Simulation summary

formula  symmetry  system  measured  method  remark  result
monoclinic elemental silicon  C2/m  -  Si (phase not stated): electron mass 0.19 m_e (smallest effective mass)  DFT (r2SCAN)  -  conduction-band effective mass along b 0.14 m_0; electron effective mass along a direction 2° from [100] 0.54 m_0; conduction-band effective mass at 2° from the normal to the (001) plane 2.3 m_0
ε-Au3In  -  +0.75% (001) biaxial strain  unstrained Au3In (Pmmn): volume 17.98 Å³/atom (diffraction)  SOGGA  -  cell volume per atom 17.7 Å3/atom
monoclinic TiMoTaC3  C2/m  -  -  DFT (r2SCAN)  -  near-Fermi-level density of states (DOS, window half-width ≈ 0.4 eV) 0.376 states/eV per atom; energy relative to the ordered Imm2 structure 3.729 meV atom⁻¹
hexagonal LuAuGe  P63mc  -  -  r2SCAN with spin–orbit coupling  The undoped crystal's own electrons and holes change the coefficient by 10 μV/K or more up to 10²⁰ per cm³ at 300 K, up to 10²⁰ at 600 K and up to 10²⁰ at 900 K, and the second set's often at heavier doping and lower temperature too. Those values, of which some even have their sign reversed, hang on the overlap, and on giving electrons and holes the same relaxation time. r2SCAN can close a real gap  undoped electrical conductivity over relaxation time along the a axis at 300 K 38 ×10¹⁸ per Ω m s; undoped electrical conductivity over relaxation time along the a axis at 600 K 43 ×10¹⁸ per Ω m s; undoped electrical conductivity over relaxation time along the a axis at 900 K 50 ×10¹⁸ per Ω m s; intrinsic c-axis conductivity normalised by the relaxation time τ at 300 K 17 ×10¹⁸ per Ω m s; intrinsic c-axis conductivity normalised by the relaxation time τ at 600 K 19 ×10¹⁸ per Ω m s; intrinsic c-axis conductivity normalised by the relaxation time τ at 900 K 24 ×10¹⁸ per Ω m s